r2SCAN+rVV10 and r2SCAN gives SnOF<sub>2</sub> [Pca2<sub>1</sub>] an electron Frohlich coupling of 3.01, an electron polaron binding of 135 meV, an electron polaron mass of 0.83 m_e, a hole Frohlich coupling of 13.2 and a mean longitudinal polar phonon of 43 meV.
mBEEF predicts that cubic CdO<sub>2</sub> [Pa-3] has a calculated band gap of 2.08 eV.
DFT (r2SCAN) gives YScZn<sub>2</sub> [Fm-3m] an interband ε2 (0.5 eV) of 10, an interband ε2 (0.75 eV) of 4.4, an interband ε2 (1 eV) of 11, an interband ε2 (1.25 eV) of 18, an interband ε2 (1.5 eV) of 19 and an interband ε2 (2 eV) of 16.
DFT (r2SCAN) gives HfNbFe3Rh [P63mc] a formation energy of -0.24 eV/atom.
DFT (r2SCAN) gives Rb<sub>2</sub>LaGdO<sub>4</sub> [P-3m1] a net magnetic moment of 0.00 μB/atom.
DFT (r2SCAN) predicts that Hf<sub>3</sub>Ti<sub>2</sub>As<sub>3</sub> [P6<sub>3</sub>/mcm] has a plasma frequency of 2.45 eV, a rms Fermi velocity of 2.29 ×10⁵ m/s, a resistivity times mean free path of 20.1 ×10⁻¹⁶ Ω m², a lowest plasma frequency of 2.16 eV, a highest plasma frequency of 2.96 eV and a resistivity times mean free path along best axis of 14.8 ×10⁻¹⁶ Ω m².
r2SCAN+rVV10 gives K3Y3TiSe8 [R-3m] a volume of 29.2 Å³/atom.
DD-RSH-CAM predicts that the As<sub>Ge</sub> defect in Rb<sub>3</sub>AuGe<sub>4</sub> [Pmmn] (site 4f at 0.55 0.25 0.56) (remark: further charges may be stable) has a transition level above valence band (+1/0) of 1.46 eV and a transition level below conduction band (+1/0) of 0.06 eV.
DFT (r2SCAN) predicts that BaPt<sub>2</sub>ZnIn [I-4m2] has a states at Fermi level with spin-orbit coupling of 0.46 per eV per atom.
DFT (r2SCAN) predicts that ScZrPtGa [Amm2] has a permittivity at 633 nm (ε1) of -0.84 and a permittivity at 633 nm (ε2) of 20.
DFT (r2SCAN) predicts that LaCu<sub>2</sub>Ga<sub>2</sub> [I4/mmm] has a unscreened plasma energy of free electrons of 5.45 eV, a least unscreened plasma energy over polarisations of 4.09 eV, a lowest plasmon of 13.26 eV, a plasmonic quality −ε1/ε2 at 633 nm of 0.68, a sunlight absorbed by an opaque piece of 36 % and a daylight through a 10 nm film of 35 %.
r2SCAN shifted to the HSE06 gap + spin-orbit coupling predicts that rhombohedral RbK2Ag3Bi2 [R-3m] has a calculated onset above band gap of 0.08 eV, an onset of direct absorption at 10 per μm of 1.88 eV, a direct absorption at 589 nm of 29 per μm and an efficiency of an ideal solar cell 0.5 μm thick by direct absorption of 30.1 %.
r2SCAN+rVV10 gives TiMo<sub>2</sub>Te<sub>6</sub> [C2/m] a volume of 26.6 Å³/atom.
DFT (r2SCAN) predicts that TaCrIr<sub>2</sub> [P4/mmm] has a Neel temperature of 409 K, a mean field temperature of 624 K, a magnon bandwidth of 240 meV and a fastest magnon speed of 57 km/s.
HSE03 predicts that BeCu2Cl4 [I-42m] (at 8 GPa) has a calculated band gap of 4.05 eV.
MACE-MPA-0 (machine-learned potential) gives SrInN [P4/nmm] a formation energy of -0.47 eV/atom.
DFT (LDA) predicts that Cu<sub>3</sub>NiTe<sub>4</sub> [P-43m] (on the lattice of Cu3ZnTe4) has a calculated band gap of 0.00 eV.
DFT (r2SCAN) gives Sc<sub>5</sub>Ru<sub>4</sub>In [P4/mmm] a resistivity times mean free path along worst axis of 14.8 ×10⁻¹⁶ Ω m².
DFT (r2SCAN) gives LaYNi<sub>2</sub>Si<sub>2</sub> [P-3m1] a field gradient Vzz (Ni) of 2.38 ×10²¹ V/m², a field gradient's asymmetry (Ni) of 0.00, a quadrupole coupling size (Ni) of 9.31 MHz, a highest NQR line (Ni) of 4.66 MHz, a field gradient Vzz (Si) of 1.33 ×10²¹ V/m² and a field gradient's asymmetry (Si) of 0.00.
TM gives beta-TeO<sub>3</sub> (-3% biaxial strain in the (0001) plane) a volume of 11.0 Å³/atom. Experiment gives unstrained TeO3 (R-3c) a volume of 11.27 Å³/atom (diffraction).
DFT-PBEsol predicts that Cr<sub>2</sub>MoVN<sub>4</sub> [P-6m2] (-2.25% biaxial strain in the (0001) plane) has a volume of 8.2 Å³/atom.
PET-OMAD-S (machine-learned potential) predicts that TaRuGe [P-6m2] has an elastic constant C44 of 56.72 GPa, a Poisson's ratio (Hill average) of 0.346, a longitudinal speed of sound in a polycrystal of 4.957 km/s, a transverse speed of sound in a polycrystal of 2.403 km/s and an elastic Debye temperature of 325.7 K.
r2SCAN with HSE06 band edges predicts that Ga on top of 4H-SiC(0001) (remark: this method failed its lab check) has an electron barrier of 1.28 eV and a hole barrier of 1.86 eV.
r2SCAN+U predicts that Sr<sub>2</sub>ScMoO<sub>6</sub> [C2/m] has a volume of 12.9 Å³/atom.
HSE06+BSE predicts that SrO2 [Pnma] has a binding energy of the lowest direct exciton of 2.827 eV.
r2SCAN+rVV10 predicts that SrIrNiB2 [I-4m2] has a density of states within about 0.2 eV of the Fermi level of 0.331 states/eV per atom.
r2SCAN+rVV10 predicts that Li<sub>2</sub>TeO<sub>3</sub> [C2/c] (at 600 K) has a frequency below which heat is carried in 100 nm grains (50%) of 66 cm-1 and a frequency below which heat is carried in 100 nm grains (90%) of 297 cm-1.
r2SCAN+rVV10 shifted to the HSE06 gap predicts that KNa<sub>2</sub>DyCl<sub>6</sub> [R3] (remark: 4f levels left out) has an onset of direct absorption at 1 per μm of 6.97 eV, a calculated onset above band gap of 0.01 eV, an onset of direct absorption at 10 per μm of 7.03 eV, a direct absorption at 589 nm of 0.00 per μm and an efficiency of an ideal solar cell 0.5 μm thick by direct absorption of 0.0 %.
r2SCAN+U predicts that Sr<sub>2</sub>Cu(PO<sub>4</sub>)<sub>2</sub> [C2/m] has an energy above hull of 0.0 meV/atom and a density of 3.85 g/cm³.
DFT (r2SCAN) gives YAlH<sub>6</sub> [R-3m] a calculated least direct gap of 3.20 eV.
DFT (r2SCAN) predicts that the 99Ru nuclear gamma resonance (NGR) spectrum of CrB-type ThRu has an isomer shift against Ru metal (Ru) of -0.05 mm/s, a quadrupole coupling (Ru) of -0.65 mm/s, a field gradient Vzz (Ru) of -8.38 ×10²¹ V/m² and a field gradient's asymmetry (Ru) of 0.40.
DFT (r2SCAN) gives Mn4AlGe [Pmc21] a states at the Fermi level per eV per atom of its element (Mn 3d) of 0.78, a states at the Fermi level per eV per atom of its element (Al 3p) of 0.22, a states at the Fermi level per eV per atom of its element (Ge 4s) of 0.037 and a states at the Fermi level per eV per atom of its element (Ge 4p) of 0.25.